Computed values

According to HSE03, monoclinic zirconium tetrachloride [P2/c, monoclinic] has a calculated smallest direct gap of 4.613 eV.
According to r2SCAN+rVV10, tetragonal RuCsP [P4/nmm, tetragonal] has a density of 4.51 g/cm³, an energy above competing phases of -44 meV/atom, a cohesive energy of 4.32 eV/atom and a states at Fermi level of 0.61 per eV per atom.
At the r2SCAN level, YHg2 [P6/mmm] shows a density of states within about 0.2 eV of the Fermi level of 0.593 states/eV per atom and a mean Fermi velocity of 6.074 10⁵ m/s.
At the r2SCAN+U level, KFeO2 [I-42d] shows a density of 3.35 g/cm³.
According to PBEsol, rhombohedral ordered In0.5Ga0.5N [R3m, rhombohedral] (+1.2% [0001] uniaxial strain) has a lattice constant a of 3.341 Å, a lattice constant c of 16.75 Å, a density of 6.541 g/cm³, a mean distance to the nearest neighbour of 1.998 Å, a shortest distance from In to its first shell of neighbours of 2.111 Å and a longest distance from In to its first shell of neighbours of 2.180 Å.
At the PBE level, the (11-20) surface of GaAlPSb [R3m] (8.2 Å film) shows a surface electron affinity of 4.09 eV.
According to PBE force theorem, Monte Carlo, tetragonal PdTl2KCl5 [P4/mmm, tetragonal] (transition: Néel) has a Néel temperature by the force theorem of 81 K.
According to r2SCAN, Ca5MgSe [R3m] has an energy of formation of -0.57 eV/atom.
At the r2SCAN with independent particles and r2SCAN's gap level, tetragonal WSr3N4 [P-421c, tetragonal] (gap: own, wavelength: 589, thickness: 500) shows a spread of the onset of absorption between polarisations of 0.11 eV, an absorption coefficient at 589 nm of 0.00 per μm, a limiting solar efficiency of a film 500 nm thick of 7.6 % and an electronic permittivity by independent particles of 5.82.
At the r2SCAN with independent particles and HSE06's gap, at 589 nm level, monoclinic Zn2SrK2O4 [C2/m, monoclinic] shows a birefringence at 589 nm, if that lies below the direct gap of 0.111 and a refractive index at 589 nm, if that lies below the direct gap of 1.80.
According to a calculation of effective masses (r2SCAN on HSE06's structure, without spin-orbit coupling), AcZn3N3 [P63/m] has a mean hole mass of 0.37 mₑ, a density-of-states mass of the electrons of 0.22 mₑ, an electron mass in the lightest direction of 0.17 mₑ, an electron mass in the heaviest direction of 0.29 mₑ, an electrons' distance to the next band at their edge of 0.99 eV and a density-of-states mass of the holes of 0.58 mₑ.
At the r2SCAN level, hexagonal potassium niobate [P63/mmc, hexagonal] shows an energy of formation of -2.72 eV/atom. As measured, KNbO3 (orthorhombic perovskite, Amm2) has a formation enthalpy of -1336 kJ/mol, or -2.769 eV/atom (powder, 298 K, oxide melt solution calorimetry with thermochemical cycle).
According to r2SCAN+rVV10, orthorhombic AlNa3P2 [Ibam, orthorhombic] has a largest stress-optic coefficient of 18.73 per TPa, a largest acousto-optic figure of merit for longitudinal sound of 5.40 10⁻¹⁵ s³/kg and a largest Brillouin figure n⁷p²/ρv of 158.3 10⁻⁹ m² s/kg.
According to PBEsol, hexagonal AlNb2C [P63/mmc, hexagonal] (keeping the V2AlC lattice) has a calculated band gap of 0.00 eV. Measurements on unstrained AlNb2C (MAX phase, P63/mmc) find a band gap of 0 eV (a metal, no gap).
At the r2SCAN level, orthorhombic ordered Ga0.5Al0.5F2 [Cmcm, orthorhombic] shows an energy of formation of -3.07 eV/atom.
According to PET-OMAD-S (machine-learned potential), tetragonal ordered Mg0.5Zn0.5S [P-4m2, tetragonal] has a shear modulus (Hill average) of 23.00 GPa, a Young's modulus (Hill average) of 61.71 GPa, a highest zone-centre vibration of the computed cell of 352.3 cm⁻¹, an energy of mixing from ZnS and MgS in the F-43m structure of 13.52 meV/atom, a Poisson's ratio (Hill average) of 0.342 and a longitudinal speed of sound in a polycrystal of 5.588 km/s.
According to HSE06, monoclinic Tl3BS3 [P21/m, monoclinic] has a calculated band gap of 1.50 eV.
According to a Pourbaix diagram (r2SCAN+rVV10, with tabulated energies of ions and oxides), rhombohedral Fe2MnS4 [R3m, rhombohedral] (pH: 7) has a driving force to decompose in water at pH 7 and 1.23 V of 4.76 eV per atom, a share of its atoms other than O and H that dissolve or leave as gas at pH 7 and 1.23 V of 57 % and a volume of the solids with oxygen that it turns into at pH 7 and 1.23 V, over its own of 0.6.
According to PBEsol, tetragonal BaGe2F [P4/nmm, tetragonal] (wavelength: 633, thickness: 10) has a chroma C* of 12, a share of sunlight that a flat surface absorbs of 52 %, a share of daylight that a film 10 nm thick passes of 49 % and a width of the hyperbolic range of photon energy of 0.63 eV.
According to r2SCAN+rVV10, hexagonal RhBa3N3 [P63/m, hexagonal] has a spin polarisation of the current, negative for the minority spin of -44 %, a root-mean-square Fermi velocity of 2.56 10⁵ m/s, a lowest plasma frequency of any direction of 0.62 eV, a resistivity times mean free path of 43.0 10⁻¹⁶ Ω m², a resistivity times mean free path, along the best axis of 16.2 10⁻¹⁶ Ω m² and a resistivity times mean free path, along the worst axis of 255.4 10⁻¹⁶ Ω m².
At the PBE level, Cs2PdP2 [Cmcm] shows a calculated band gap of 1.02 eV.
According to r2SCAN, trigonal Ni2La9Sb8 [P31m, trigonal] has a density of 6.22 g/cm³, an energy above competing phases of 98 meV/atom, a cohesive energy of 4.66 eV/atom and a states at Fermi level of 0.15 per eV per atom.
At the PBEsol level, hexagonal Ga2Y [P6/mmm, hexagonal] (remark: without LO-TO splitting) shows a top optical phonon of 275 cm-1.
At the r2SCAN+rVV10 level, trigonal MnCd3Se4 [P3m1, trigonal] shows a net moment of 0.00 μB/atom.
At the PBE+D3(BJ) level, a sheet of As [Cmce] (4 layers) shows a cleavage energy of 0.68 J/m2.
According to PBE, double perovskite WCdBa2O6 has a volume of 15.2 Å³/atom.
According to r2SCAN+D3(BJ), monoclinic ReMoTa2S8 [Cm, monoclinic] (-1.2% equibiaxial strain in (100)) (remark: doubtful) has a density of states within about 0.4 eV of the Fermi level of 0.240 states/eV per atom.
According to PET-OMAD-S+D3(BJ) (machine-learned potential), rhombohedral ordered Sc0.5Ga0.5YN2 [R-3m, rhombohedral] has a bulk modulus of 188 GPa.
At the PET-MAD-S 1.6 (machine-learned potential) level, monoclinic WMoTa2CN [Pm, monoclinic] (periodic 1/1 multilayer) shows an elastic Debye temperature of 365.0 K.
At the LDA level, hexagonal In2Na [P63/mmc, hexagonal] shows a lowest optical phonon at the zone centre (negative if imaginary) of 32.15 cm⁻¹.
At the r2SCAN+rVV10 level, cubic MgCs2GeCl6 [Fm-3m, cubic] shows a volume of 27.3 Å³/atom.
According to rSCAN, O_i[0] in monoclinic sodium chromite [C2/m, monoclinic] (supercell size: 32 atoms, reference: pure elements) (remark: doubtful: it includes the strain energy of another functional's geometry) has a defect formation energy of 2.41 eV.